Computed values

Calculations on orthorhombic Mg2Sc2Ni (Fmmm) with BLYP (remark: doubtful: the k-mesh, or the interpolation on it, may be too coarse) yield a volume of 21.0 Å³/atom.

Calculations on ZrTiS4 (P2/m) (-3% biaxial strain in the (100) plane) with r2SCAN+D3(BJ) yield a volume of 19.9 Å³/atom.

Calculations on monoclinic Cu3AsTe2Se2 (C2) with HSEsol+SOC yield a volume of 23.2 Å³/atom.

Calculations on monoclinic C6H8O3 (P2_1/c) with r2SCAN+rVV10 yield a volume of 8.1 Å³/atom. When it is measured, the volume is 8.67 Å³/atom (100 K, diffraction).

Calculations on trigonal Ca2LaS3 (P-3m1) with r2SCAN meta-GGA yield a volume of 23.9 Å³/atom.

With DFT (PBEsol), we obtain for monoclinic Cd2Sn3O8 (C2/m) a volume of 13.7 Å³/atom.

With r2SCAN+rVV10, we obtain for rhombohedral Rb2PbZnCl6 (R-3) a volume of 28.3 Å³/atom.

With r2SCAN+rVV10, we obtain for trigonal RbCaBiBr6 (P312) a volume of 38.0 Å³/atom.

Calculations on rock-salt HfC (Fm-3m) (+1% uniaxial strain along [110]) with PET-OMat-S (machine-learned potential) yield a volume of 12.6 Å³/atom.

With HSE06 hybrid DFT, we obtain for rhombohedral BaBiO3 (R-3) a volume of 16.4 Å³/atom. As measured, BaBiO3 (R-3) has a volume of 16.58 Å³/atom (diffraction).

With DFT (PBEsol), we obtain for hexagonal ZnS a volume of 19.2 Å³/atom. When it is measured, the volume is 19.81 Å³/atom (diffraction).

Calculations on orthorhombic GaAl2N3 (Immm) with MACE-MPA-0 (machine-learned potential) yield a volume of 8.8 Å³/atom.

Calculations on tetragonal La5Ge3 (I4/mcm) with r2SCAN meta-GGA yield a volume of 29.2 Å³/atom.

Calculations on tetragonal Ba2ScAuO4 (P4/mmm) with DFT-LDA yield a volume of 16.8 Å³/atom.

With r2SCAN meta-GGA, we obtain for BaHfSnTe5 (P1) a volume of 36.9 Å³/atom.

With r2SCAN meta-GGA, we obtain for Mg4Pd2Ga5 (P2/m) a volume of 17.5 Å³/atom.

Calculations on trigonal Pt7Pd2 (P-31m) with DFT (PBEsol) yield a volume of 14.9 Å³/atom.

Calculations on Ba2MgSnSe5 (Cmc21) with r2SCAN+rVV10 yield a volume of 29.2 Å³/atom.

With r2SCAN meta-GGA, we obtain for BaAlInPo4 (I222) a volume of 39.7 Å³/atom.

With rev-vdW-DF2, we obtain for trigonal ordered MoSe1.25Te0.75 (P3m1) a volume of 22.2 Å³/atom.

Calculations on Nb2CrPt9 (P4/mmm) with r2SCAN meta-GGA yield a volume of 15.5 Å³/atom.

With r2SCAN meta-GGA, we obtain for hexagonal Zr3Pd2ZnAl3 (P-62m) a volume of 17.6 Å³/atom.

Calculations on Mg5Sb (Cmmm) with r2SCAN meta-GGA yield a volume of 22.6 Å³/atom.

Calculations on orthorhombic ordered NbSe0.5S0.5 (Pmm2) (superlattice, 1/1 stacking) with DFT-LDA yield a volume of 15.9 Å³/atom.

Calculations on orthorhombic Ca2PdSi (Amm2) with r2SCAN meta-GGA yield a volume of 24.8 Å³/atom.

With HSE12s+SOC, we obtain for tetragonal Sc2HfCu (P4/mmm) (uniaxial strain ε = +0.5% along [001]) a volume of 20.8 Å³/atom.

Calculations on HfCoSn (P-62m) with r2SCAN meta-GGA yield a volume of 17.2 Å³/atom.

With r2SCAN meta-GGA, we obtain for a random alloy of Ti0.75Mg0.25B2 (P6/mmm) a volume of 8.7 Å³/atom.

Calculations on trigonal CdHgMn2Te4 (P3m1) with DFT (PBEsol) (remark: not the ground state) yield a volume of 32.4 Å³/atom.

Calculations on hexagonal N (P6_3/mmc) (under biaxial strain of -1% in the (0001) plane) with HSE06+D3 (remark: doubtful: two programs disagree under rev-vdW-DF2) yield a volume of 21.3 Å³/atom.

With r2SCAN meta-GGA, we obtain for orthorhombic FeRhO4 (Cmmm) a volume of 9.9 Å³/atom.

Calculations on monoclinic Ba2Rh2Sn2N (C2/m) with r2SCAN meta-GGA yield a volume of 25.6 Å³/atom.